{"compound": "Sc2 Si3(010)", "space_group": "Fdd2, orthorhombic", "method": "DFT-r2SCAN", "surface energy per unit area [J/m^2]": 1.23}
{"compound": "Fe3Ta2S8", "space_group": "Pbam", "method": "DFT-r2SCAN", "mean Bader charge on iron atoms [e]": 0.83, "mean Bader charge on tantalum atoms [e]": 1.91, "mean Bader charge on sulfur atoms [e]": -0.79}
{"compound": "grossite CaAl₄O₇", "experimental value": "a = 12.894, b = 8.89, c = 5.449 Å (powder, X-ray diffraction, on the paper's own axes)", "method": "HSE06+D3", "a-axis lattice constant [Å]": 12.757, "b-axis lattice constant [Å]": 8.820, "c-axis length [Å]": 5.408, "lattice parameter β [deg]": 106.40}
{"compound": "Na2Cu2NpSe4", "space_group": "C2/m", "method": "DFT-r2SCAN", "density of states effective mass for electrons [m_e]": 5.1, "conduction band effective density of states Nc at 300 K [per cm³]": 2.9e+20, "separation between the lowest conduction band and the next one of the same spin [eV]": 0.00, "hole effective mass mp* [m_e]": 0.99, "DOS effective mass m*_DOS (holes) [m_e]": 2.3, "effective density of states in the valence band at 300 K [per cm³]": 8.9e+19}
{"compound": "C1 N2 Pb1", "space_group": "Pnma, orthorhombic", "method": "r²SCAN+rVV10", "electric field gradient Vzz at Pb [×10²¹ V/m²]": -24.7, "asymmetry parameter of the electric field gradient at Pb": 0.08, "electric field gradient Vzz at C [×10²¹ V/m²]": -3.81, "asymmetry parameter of the electric field gradient at C": 0.01}
{"compound": "La1 O6 Ti2 Y1", "space_group": "P4/mmm, tetragonal", "method": "DFT-PBEsol", "D(E) averaged from about 0.2 eV below to about 0.2 eV above EF [states/eV per atom]": 0.391}
{"compound": "Fr1 Hg1 Po1", "space_group": "Immm, orthorhombic", "method": "r²SCAN+rVV10", "energy separation between the two highest valence bands [eV]": 0.91}
{"compound": "Fe1 Ni3 O24 P6 Sn2", "space_group": "R3, rhombohedral", "method": "r²SCAN+U", "free-carrier plasma frequency [eV]": 0.40, "root mean square (RMS) electron velocity on the Fermi surface [×10⁵ m/s]": 0.49, "ρ0λ product [×10⁻¹⁶ Ω m²]": 170, "lowest plasma frequency ωp [eV]": 0.38, "largest intraband plasma frequency [eV]": 0.41, "best-axis ρλ [×10⁻¹⁶ Ω m²]": 163}
{"compound": "Ba1 Mo4 N5", "space_group": "P4/mmm, tetragonal", "method": "DFT-r2SCAN", "E_f [eV per atom]": -0.54}
{"compound": "Zn5STe4", "space_group": "I-4m2", "method": "vdW-DF-cx", "orientationally averaged effective hole mass (harmonic average) [m_e]": 0.218}
{"compound": "Cu1 Sc1 Y2", "space_group": "Pnma, orthorhombic", "method": "DFT-r2SCAN", "magnetization M [μB per atom]": 0.00}
{"compound": "Er1 I1 Se1", "space_group": "Pmmn, orthorhombic", "system": "isolated sheet, 2-layer slab", "method": "r²SCAN+D3(BJ)", "remark": "not the ground state; doubtful: the cells may be in different spin or electronic states, so their differences needn't come from the stated change", "cleavage energy [J/m^2]": -0.69}
{"compound": "Au1 Cl4 Tl1", "space_group": "C2/c, monoclinic", "method": "r²SCAN+rVV10", "elastic modulus c46 [GPa]": -3.2}
{"compound": "Be7 Mg1 Te8", "space_group": "P2₁3, cubic", "method": "r²SCAN+rVV10", "average volume per atom [Å^3/atom]": 23.6}
{"compound": "Cu4 Mn1 Zn3", "space_group": "R-3m, rhombohedral", "method": "DFT-r2SCAN", "worst-axis resistivity scaling figure of merit ρ0 × λ [×10⁻¹⁶ Ω m²]": 12.1}
{"compound": "Co2 Ni5 Pt1", "space_group": "Pbam, orthorhombic", "method": "DFT-HSE06", "calculated bandgap energy [eV]": 0.00}
{"compound": "GdRh2Si2", "space_group": "I4/mmm", "method": "rVV10", "E_f [eV per atom]": -1.01}
{"compound": "Bi1 Ti2 V1", "space_group": "P4/mmm, tetragonal", "method": "PBEsol+DMFT", "maximum long-time d-shell magnetic moment in the paramagnetic phase [Bohr magnetons]": 0.337, "highest instantaneous on-site magnetic moment of the d electrons [Bohr magnetons]": 1.907, "quasiparticle mass renormalization": 1.290}
{"compound": "ZnIn6Ga", "space_group": "Amm2", "method": "DFT-r2SCAN", "unscreened Drude plasma frequency ħω_p [eV]": 9.23, "lowest unscreened intraband plasma energy over electric-field directions [eV]": 9.12, "ħω of the lowest plasmon [eV]": 11.34, "−Re(ε)/Im(ε) at a wavelength of 633 nm": 2.6, "solar-weighted absorptance of an optically thick sample [%]": 9, "visible light transmittance of a 10 nm film [%]": 14}
{"compound": "Cu2ZnSiTeS3", "space_group": "Cm", "method": "DFT-HSE06", "calculated bandgap energy [eV]": 1.85}
{"compound": "C1 S5 Ta4", "space_group": "C2/m, monoclinic", "method": "DFT-r2SCAN", "elastic modulus c46 [GPa]": -9.9}
{"compound": "InGeTe3", "space_group": "R-3", "system": "Br on Te's site, in the growth that favours it most", "method": "r²SCAN+rVV10 with HSE06 band edges", "formation energy (charge +1, Fermi level at VBM) [eV]": -0.21, "formation energy (charge -1, Fermi level at VBM) [eV]": 1.80}
{"compound": "Ba1 Cs1 P1 S4", "space_group": "Pnma, orthorhombic", "method": "r²SCAN+rVV10", "5p-projected electron count per Cs site in the occupied bands": 6.0, "occupied Cs 5p band centre relative to the VBM [eV]": -7.62, "5p-projected electron count per Ba site in the occupied bands": 6.0, "occupied Ba 5p band centre relative to the VBM [eV]": -11.98, "3p-projected electron count per P site in the occupied bands": 2.8, "3p-projected electron count per S site in the occupied bands": 4.9}
{"compound": "SrTiO3", "space_group": "R-3c", "method": "GW (G₀W₀@r²SCAN)", "VBM quasiparticle weight Z": 0.74, "quasiparticle residue at the bottom of the conduction band": 0.75}